DFT results

Calculations on Nb3Se4 (P63/m) with r2SCAN yield a relative volume increase due to zero-point motion of 0.35 % of volume, an average atomic volume at 300 K of 22.23 Å³/atom, a ρ(300 K) of 6.35 g/cm³, a bulk modulus without zero-point or thermal effects of 74 GPa, a bulk modulus K at T = 0 K of 73 GPa and a bulk modulus K at T = 300 K of 71 GPa. When it is measured, the volume is 21.48 Å³/atom (diffraction).
Calculations on RhIn3 (P42/mnm, no. 136) with r2SCAN yield a relative volume increase due to zero-point motion of 0.32 % of volume, an average atomic volume at 300 K of 22.40 Å³/atom, a ρ(300 K) of 8.29 g/cm³, a bulk modulus without zero-point or thermal effects of 86 GPa, a bulk modulus K at T = 0 K of 84 GPa and a bulk modulus K at T = 300 K of 82 GPa.